DFT results

Experimentally, unstrained CdO (rocksalt, Fm-3m) has a highest zone-centre phonon of 262 cm⁻¹ (infrared measurements). When B1 CdO (uniaxially strained by +0.75% along [001]) is calculated with DFT (r2SCAN) (remark: without LO-TO splitting), the highest optical phonon frequency at Γ is 277 cm-1.
When Ta4Rh5Sb5 [I-4, #82] is calculated with DFT (r2SCAN) (remark: without LO-TO splitting), the highest optical phonon frequency at Γ is 240 cm-1.
We ran MACE-MPA-0 (machine-learned potential) on ScInBiO2 [I4mm, #107] ((001) in-plane biaxial strain of +1.2%) (remark: without LO-TO splitting) and found that its highest optical phonon frequency at Γ is 515 cm-1.
When Hf2S [P63/mmc] (-0.75% biaxial strain in the (0001) plane) is calculated with hybrid DFT (HSE06) (remark: without LO-TO splitting), the highest optical phonon frequency at Γ is 328 cm-1.